* Ca2PoF2 in I4/mmm: r2SCAN shifted to the HSE06 gap+SOC calculated onset above band gap 0.53 eV, onset of direct absorption at 10 per μm 3.06 eV, direct absorption at 589 nm 0.00 per μm, efficiency of an ideal solar cell 0.5 μm thick by direct absorption 13.3 %
* ThNbC2 in Pnma: DFT-r2SCAN calculated band gap with spin-orbit coupling 0.00 eV
* C18H14N8 in P-1: r2SCAN+rVV10 volume 10 Å³/atom; vs lab value: volume = 10.39 Å³/atom (294 K, diffraction)
* K2LiAlH6 in R-3m: DFT-HSE06 calculated least direct gap 4.05 eV, calculated band gap with spin-orbit coupling 3.70 eV
* ordered Cd0.5Zn0.5S0.875Se0.125 in P3m1: DFT-PBEsol lowest optical phonon at the zone centre (negative if imaginary) 20.87 cm⁻¹
* ordered GaP0.125As0.625Sb0.25 in R3m: HSE12+SOC calculated band gap 0.4 eV
* BaMgAuGa2 in Imm2: DFT-r2SCAN bulk modulus 55 GPa
* BaMgZn2 in Pnma: DFT-r2SCAN elastic constant (C11) 44.0 GPa, elastic constant (C12) 25.4 GPa, elastic constant (C13) 27.8 GPa, elastic constant (C22) 59.2 GPa, elastic constant (C23) 19.3 GPa, elastic constant (C33) 46.6 GPa
* CuGaSiSe4 in I-4, (121) surface plane: DFT-r2SCAN (remark: may be polar) surface energy 0.6 J/m2
* La4Pt2Ag5 in P2/m, neutral missing Pt atom (VPt), Pt-rich: DFT-r2SCAN formation energy 2.4 eV
* BiMgIrO6 in P-31c: DFT-r2SCAN quadrupole coupling size (Mg) 2.06 MHz, highest NQR line (Mg) 0.618 MHz, field gradient Vzz (O) -10.1 ×10²¹ V/m², field gradient's asymmetry (O) 0.40, quadrupole coupling size (O) 6.25 MHz, highest NQR line (O) 1.82 MHz
* Li14MgSi4 in I-42d: DFT-r2SCAN field gradient Vzz (Mg) -0.42 ×10²¹ V/m², field gradient's asymmetry (Mg) 0.00, quadrupole coupling size (Mg) 2.01 MHz, highest NQR line (Mg) 0.602 MHz, field gradient Vzz (Si) 0.56 ×10²¹ V/m², field gradient's asymmetry (Si) 0.62
* AgTe2 in Pa-3: DFT-r2SCAN net magnetic moment 0.0 μB/atom
* Ti3Mo4 in I4/mmm, on the lattice of V3Mo4: r2SCAN-L density of states within about 0.2 eV of the Fermi level 1.275 states/eV per atom
* AlZrCN in R3m: r2SCAN+rVV10 volume 11 Å³/atom
* glassy (TiO2)0.43(SrO)0.23(MgO)0.2(HfO2)0.14: r2SCAN+rVV10 (remark: a learned potential made the glass) density 4.773 g/cm³, Young's modulus 96.554 GPa, mean coordination of the cations 5.843, mean bond length 2.162 Å, formation energy -3.359 eV/atom
* MgMn3Cr8O16 in P-4m2: r2SCAN+U (remark: without scattering by spins) lattice thermal conductivity along a at 300 K by the Boltzmann equation in r2SCAN+U 32.01 W/(m K), lattice thermal conductivity along b at 300 K by the Boltzmann equation in r2SCAN+U 32.01 W/(m K), lattice thermal conductivity along c at 300 K by the Boltzmann equation in r2SCAN+U 31.37 W/(m K), lattice thermal conductivity in its best direction at 300 K by the Boltzmann equation in r2SCAN+U 32.01 W/(m K), mean lattice thermal conductivity with one isotope of each element at 300 K by the Boltzmann equation in r2SCAN+U 32.08 W/(m K)
* Fe2AlB2 in Cmmm: r2SCAN+DMFT at 600 K with a fixed double counting daylight transmittance of a metal's 10 nm film by DMFT 35 %, paramagnet's gap in DMFT's optics 0.0 eV, weight of the conductivity under 0.5 eV by DMFT, as a share of the bands' 79 %, absorption coefficient at 5000 nm by DMFT 26.7 per μm, reflectance at 5000 nm by DMFT 84 %, solar absorptance of a flat surface by DMFT 52.3 %; vs lab value: band gap = 0 eV (metallic, no gap)
* Nb2GaAl3 in R-3m, on the lattice of Hf2GaAl3: DFT-HSE06 (remark: without LO-TO splitting) highest zone-center phonon frequency 474 cm-1
* Mg2HgZn2Se5 in R3m, +3% uniaxial strain along [11-20], other dimensions held: DFT-HSE06 lowest optical phonon at the zone centre (negative if imaginary) 25.07 cm⁻¹
* SiH2Cl2 in Fdd2: r2SCAN+rVV10 energy above hull 13 meV/atom, cohesive energy 3.18 eV/atom, density 1.65 g/cm³
* BaMnBiF in P4/nmm: r2SCAN+rVV10 and PBEsol+U static dielectric constant 14
* V2PtGa in P4/mmm: MACE-MPA-0 (machine-learned potential) formation energy -0.4 eV/atom
* ordered Hf0.75Ti0.25O2 in Pm, P replacing O (PO) (site 4 of 8), 1 in 32: r2SCAN-L net spin moment of the cell 1 μB, largest spin moment on one atom 0.406 μB
* BaAs3 in P21/c: r2SCAN+rVV10 shifted to the HSE06 gap refractive index at 589 nm (along a) 4.10, refractive index at 589 nm (along b) 4.42, refractive index at 589 nm (perpendicular to the ab plane) 4.56
* SrAgTe2Se4 in I-42m: r2SCAN+rVV10 states at the Fermi level 0.28 per eV per atom
* TcAuAl2 in P4/mmm: DFT-r2SCAN field gradient's asymmetry (Tc) 0.00, field gradient Vzz (Al) 2.10 ×10²¹ V/m², field gradient's asymmetry (Al) 0.79
* Cs2LiGdAt6 in Fm-3m: r2SCAN+rVV10 net magnetic moment 0.0 μB/atom
* Hf2Be2C3 in R-3m: isotropic Eliashberg theory in r2SCAN superconducting temperature by isotropic Eliashberg theory in r2SCAN 0.0 K
* Zr2NbRh5 in Pbam: DFT-r2SCAN nearest neighbours (Nb–Rh) 2.60 Å, nearest neighbours (Zr–Rh) 2.71 Å
* Sr3Fe2MoO9 in P-3m1: r2SCAN+U mean Bader charge (Sr) 1.64 e, mean Bader charge (Fe) 1.91 e, mean Bader charge (Mo) 2.90 e, mean Bader charge (O) -1.29 e
* BiOF in P3m1: vdW-DF3-opt2 lowest optical phonon at the zone centre (negative if imaginary) 120.4 cm⁻¹